r2SCAN+rVV10 run on C₁₅H₇N₃S₂ (P2₁/m, no. 11) finished: electron effective mass along [100] = 2.0 m0, electron effective mass along the b axis = 9.5 m0, effective mass of electrons along the ab-plane normal = 19 m0
r2SCAN run on Sr2RhPt3In4 (P-4m2) finished: real dielectric function ε_1(633 nm) = -9.1, imaginary relative permittivity (2nk) at 633 nm = 15
AM05 run on rock-salt magnesium sulfide (Fm3̄m, no. 225) finished: bulk elastic modulus = 76 GPa [experimental value: bulk modulus 78.9 GPa (powder, high-pressure equation of state)]
r2SCAN+rVV10 with HSE06 band edges run on potassium chloride (100) contacted by cubic tantalum nitride (100) (remark: this method failed a lab check: a barrier's change between two metals on one substrate) finished: n-type SBH = 0.888 eV, p-type SBH = 5.71 eV
r2SCAN with spin–orbit coupling run on HgCu₂SiS₄ (Pmn2₁, no. 31) (remark: The undoped crystal's own electrons and holes change the coefficient by 10 μV/K or more up to 10¹⁸ per cm³ at 600 K and up to 10¹⁹ at 900 K, and the second set's often at heavier doping and lower temperature too. Those values, of which some even have their sign reversed, hang on the gap, and on giving electrons and holes the same relaxation time. r2SCAN usually makes a gap too narrow. HSE06 gives these bands a gap of 1.64 eV) finished: thermoelectric power of the undoped crystal at 600 K with density-of-states scattering = -608 μV K⁻¹, thermoelectric power of the undoped crystal at 900 K with density-of-states scattering = -398 μV K⁻¹
HSE06 run on SnBiO₂F (P2₁/m, no. 11) finished: calculated VBM–CBM gap = 2.61 eV
r2SCAN run on PbTeO₃ (lead tellurite) (P4₁, no. 76) finished: mean Bader basin volume V_Bader of Pb = 22.4 Å^3, mean Bader basin volume V_Bader of Te = 19.1 Å^3, mean Bader basin volume V_Bader of O = 14.9 Å^3
PET-OMat-S (machine-learned potential) run on TaCo₂Si₂ (I4/mmm, no. 139) finished: Voigt–Reuss–Hill shear modulus = 92.97 GPa, Hill-averaged Young's modulus = 242.4 GPa, elastic stiffness c11 = 303.5 GPa, elastic stiffness c12 = 159.8 GPa, elastic stiffness c13 = 147.2 GPa, elastic stiffness c33 = 339.7 GPa
HISS run on CuNiRu₂ (R3̄m, no. 166) finished: mean density of states in a window of roughly ±0.2 eV centred on E_F = 0.750 states/eV per atom, mean carrier speed at the Fermi energy = 5.077 10⁵ m/s
r2SCAN+rVV10 run on PuPb₂RbBr₈ (P2/m, no. 10) finished: J_s = 0.13 T
r2SCAN run on PuB₂ (plutonium diboride) (P6/mmm, no. 191) finished: calculated band-gap energy (incl. SOC) = 0.00 eV
r2SCAN run on Sn₂Zn₂La (I4/mmm, no. 139) finished: interband contribution to ε_2 at 3 eV = 17, interband contribution to ε_2 at 5 eV = 6.2
r2SCAN run on Co₉ThSi₂ (I4₁/amd, no. 141) finished: V/N = 12.5 Å3/atom
r2SCAN with HSE06 band edges run on cadmium telluride (001) covered by platinum (remark: this method failed a lab check: a barrier's change between two contacts on one III–V crystal; this method failed a lab check: a barrier's change between two nitrides or other such compounds on Si or Ge) finished: n-type SBH = 0.335 eV, p-type SBH = 0.908 eV [experimental value: Pt on CdTe: Schottky barrier for electrons 0.89 eV (300 K, n-type), Schottky barrier for holes 1.03 eV]
PBEsol run on Ni₂YB₂ (Fddd, no. 70), -1% axial strain in the [001] direction finished: V/N = 12.0 Å3/atom
r2SCAN run on AlTi₂C (P4/nmm, no. 129) finished: net magnetization = 0.00 μB/atom